Simulation summary

A C dopant on an O site in FOY (P2₁/c) (in the growth limit that most favours this defect) was studied in r2SCAN with HSE06 band edges (remark: further charges may be stable), where its defect formation energy of the -2 charge state for EF at the valence band edge equals 12.13 eV.
Within r2SCAN+rVV10, Ag3PtBr6F2 (C2/m) is found to have a calculated band gap in the presence of spin-orbit coupling of 0.00 eV.
Experiment gives ZnS (phase not stated) a pressure slope of the gap of 57 meV/GPa (direct gap) and a bulk modulus of 76.9 GPa. Within r²SCAN, ZnS (P3m1) is found to have a band gap pressure coefficient of 58.6 meV/GPa, a calculated dE_g/d ln V of -4.60 eV, a calculated direct-gap volume deformation potential aV of -4.60 eV and a bulk modulus of elasticity of 78.5 GPa.
Within HSE06, F₃H₂P (Cmc2₁) is found to have a calculated VBM–CBM gap of 8.56 eV.
Within PBEsol, Hg₂MgMn₂Te₅ (Imm2) is found to have a D(E) averaged from about 0.2 eV below to about 0.2 eV above EF of 0.075 states/eV per atom, a spin polarization P close to the Fermi level of 1.22 % and a largest local magnetic moment (spin contribution) of 4.223 μ_B.
Within r²SCAN, HfCoPt6 (P4/mmm) is found to have a μ_0M_s of 0.30 T and a spin polarization ratio at the Fermi level of -9 %.
Ca2SnGeTe4 (P2/m) was studied in r2SCAN+rVV10, where its mean atomic volume equals 30.9 Å^3/atom.
Co₂FeNi₂ (R3m) ((0001) plane strained biaxially by +1.5%, remaining dimensions unchanged) was studied in r²SCAN, where its D(E) averaged from about 0.2 eV below to about 0.2 eV above EF equals 1.023 states/eV per atom, its spin polarization P close to the Fermi level equals -74.40 % and its largest local magnetic moment (spin contribution) equals 2.817 μ_B.
Ba4Ru3O10 (Cmce) was studied in r²SCAN, where its stiffness matrix element C11 equals 185 GPa, its stiffness matrix element C12 equals 77.0 GPa, its stiffness matrix element C13 equals 68.4 GPa, its stiffness matrix element C22 equals 187 GPa, its stiffness matrix element C23 equals 78.9 GPa and its stiffness matrix element C33 equals 160 GPa.
As measured, CuLi2O2 (Immm) has a volume of 9.80 Å³/atom (diffraction). Within HSE06, CuLi₂O₂ (C2/m) is found to have a mean atomic volume of 9.1 Å^3/atom.
P-6m2 LiPd(10-10) on P4/nmm PaAs2(001), fit 2 was studied in r2SCAN+rVV10, where its minimum interfacial distance equals 2.61 Å.
AuGeNbO₅ (Pca2₁) was studied in r2SCAN+rVV10, where its net magnetic moment μ equals 0.00 μB/atom.
Within r2SCAN+rVV10, La₂STe (R3̄m) is found to have a mean atomic volume of 29.3 Å^3/atom.
Fm-3m HoTe(100) on Fm-3m KCl(100), fit 2 was studied in r2SCAN+rVV10 with HSE06 band edges (remark: this method failed a lab check: a barrier's change between two metals on one substrate; 4f levels left out), where its n-SBH equals 1.60 eV and its p-SBH equals 4.99 eV.
Within HSE06, C₄₀H₂₄N₂Ni₂O₁₀ (P1̄) is found to have a calculated VBM–CBM gap of 3.63 eV.
Ga₂O₇Ti₂ (P2₁/c) was studied in HSE06, where its calculated direct band gap equals 5.07 eV and its calculated band gap in the presence of spin-orbit coupling equals 5.03 eV.
Within r²SCAN, CaGeRa (P4/nmm) is found to have a germanium electric field gradient (Vzz) of 1.75 ×10²¹ V/m², a quadrupole asymmetry parameter for germanium of 0.00, an absolute value of the nuclear quadrupole coupling constant of germanium of 8.29 MHz and a highest pure quadrupole resonance frequency of germanium of 1.38 MHz.
Within r²SCAN, AlNbO₅Sr (C2/c) (remark: without LO-TO splitting) is found to have a top zone-centre optical mode of 916 cm^-1.
Within r2SCAN+rVV10 with HSE06 band edges, ZrO₂ (110) (Fm3̄m) on top of K₂O (110) (Fm3̄m) is found to have a valence-band offset (ZrO₂ minus K₂O) of -1.05 eV and a conduction-band offset (ZrO₂ minus K₂O) of 0.73 eV.
Within r²SCAN, Ho₆NpO₁₂ (R3̄) (remark: 4f moments left out; the magnetic order is undecided) is found to have a maximum local magnetic moment of 1.02 μ_B, a μ_0M_s of 0.04 T and an energy of the lowest non-ferromagnetic order relative to the ferromagnetic state of 0.0 meV per magnetic atom.
Br₈CsHg₂V (P1̄) was studied in r2SCAN+rVV10, where its magnitude of ms(V) with SOC equals 1.79 μ_B.
A Ni dopant on a Zr site in B₆Ba₆O₁₈SrZr (R3̄) was studied in HSE06 (remark: further charges may be stable), where its (0/−) level relative to the valence band maximum equals 0.94 eV, its (0/−) level's depth below the conduction band minimum equals 4.94 eV, its (−/2−) level relative to the valence band maximum equals 1.38 eV, its (−/2−) level's depth below the conduction band minimum equals 4.49 eV, its (2−/3−) level relative to the valence band maximum equals 5.32 eV and its (2−/3−) level's depth below the conduction band minimum equals 0.55 eV.
Within r²SCAN, GeMn₂Pt (P4/mmm) is found to have a lattice parameter a of 3.926 Å, a lattice parameter c of 3.866 Å, a density ρ of 10.52 g/cm^3 and an average nearest-neighbor distance of 2.755 Å.
HHoO₅S (P2₁/c) was studied in r²SCAN, where its energy separation ΔE to the next valence band equals 0.00 eV.